{"formula": "orthorhombic Be2ZnH6", "sg": "#72", "xc": "HSE", "calculated E_g^dir [eV]": 6.08, "calculated band gap including spin-orbit coupling [eV]": 6.00}
{"formula": "Mg2PdSi", "sg": "R3m", "xc": "r²SCAN", "unscreened Drude plasma frequency ħω_p [eV]": 6.07, "minimum unscreened ħω_p over polarizations [eV]": 4.29, "lowest plasmon frequency [eV]": 14.72, "negative of the ratio of the real to the imaginary part of the permittivity at 633 nm": 0.01, "solar absorptance α_s (opaque) [%]": 43, "visible light transmittance of a 10 nm film [%]": 38}
{"formula": "Ag2Ni2TeO6", "sg": "C2/m", "xc": "r2SCAN+U", "remark": "has imaginary modes", "most imaginary phonon frequency [cm-1]": -27, "ω_max [cm-1]": 644, "highest LO phonon frequency at Γ [cm-1]": 639}
{"formula": "Ba2Pt6ZnSn", "sg": "C2/m", "xc": "r²SCAN", "D(E_F) [per eV per atom]": 0.27}
{"formula": "forsterite (Mg2SiO4)", "sg": "Pnma", "case": "Si on Mg's site, site 4c at 0.22 0.25 0.49", "xc": "r2SCAN with HSE06 band edges", "remark": "further charges may be stable", "(0/2+) level relative to the valence band maximum [eV]": 4.94, "(0/2+) level's depth below the conduction band minimum [eV]": 1.76}
{"formula": "ZrSc3N4", "sg": "Pm-3m", "case": "neutral Zr vacancy, 32-atom cell", "xc": "GGA-PBEsol", "electronic DOS in a window of about ±0.4 eV centered on the Fermi energy [states/eV per atom]": 0.065}
{"formula": "orthorhombic Cs2SrCdSb2", "sg": "#26", "xc": "r2SCAN+rVV10", "energy above the hull (EAH) [meV atom⁻¹]": 1, "cohesive energy of the solid [eV atom⁻¹]": 2.50, "mass per unit volume [g cm⁻³]": 5.30, "SOC-corrected formation energy [eV atom⁻¹]": -0.769}
{"formula": "CaSnAs", "sg": "P4/nmm", "xc": "r2SCAN+rVV10", "reflectance at 450 nm [%]": 37, "reflectance at 550 nm [%]": 42, "reflectance at 633 nm [%]": 45, "reflectance at 650 nm [%]": 44}
{"formula": "tetragonal ordered Mg0.25Cd0.25Zn0.5Se", "sg": "#121", "case": "Tm incorporated on the Cd sublattice (Tm_Cd), in the growth limit that most favours this defect", "xc": "r2SCAN+rVV10 with HSE06 band edges", "defect formation energy at the valence band maximum (q = +1) [eV]": -0.38, "defect formation energy at the valence band maximum (q = 0) [eV]": 2.03, "defect formation energy at the valence band maximum (q = -1) [eV]": 5.14}
{"formula": "cubic TaMo", "sg": "#227", "xc": "PET-OMat-S (machine-learned potential)", "mean atomic volume [Å³ per atom]": 16.9}
{"formula": "tetragonal YAuIn5", "sg": "#123", "xc": "r²SCAN", "D(E_F) [per eV per atom]": 0.36}
{"formula": "cubic manganese (Mn)", "sg": "#229", "xc": "r²SCAN", "d_NN(Mn–Mn) [Å]": 2.69}
{"formula": "rhombohedral KInC2O6", "sg": "#148", "case": "+1.6% equibiaxial strain in (0001), other strain components zero", "xc": "HSE", "calculated minimum direct band gap [eV]": 5.755, "ΔE vs. the undeformed cell [meV atom⁻¹]": 3.432, "average of the two in-plane principal stresses (tension taken as positive) [GPa]": 2.516}
{"formula": "La2CoZnIn", "sg": "P4/mmm", "xc": "r²SCAN", "C_abs/V of a small sphere in water (400–700 nm) [μm²/μm³]": 20, "C_abs/V of a small sphere in water (700–1350 nm) [μm²/μm³]": 5.1}
{"formula": "monoclinic ordered PbSe0.5S0.5", "sg": "#12", "xc": "HSE", "calculated minimum direct band gap [eV]": 0.832, "measured": "PbSe0.5S0.5 (alloy, Fm-3m): band gap 0.33 eV (300 K)"}
{"formula": "triclinic ordered Ba0.5Sr0.5Zn0.5Cd1.5AlSi", "sg": "#1", "xc": "r²SCAN", "mass per unit volume [g cm⁻³]": 5.300, "average nearest-neighbor distance ⟨d_NN⟩ [Å]": 2.772, "lattice constant a [Å]": 6.410, "b lattice parameter [Å]": 6.412, "c-axis length [Å]": 6.472, "avg. distance from Sr to its 16 NNs [Å]": 3.525}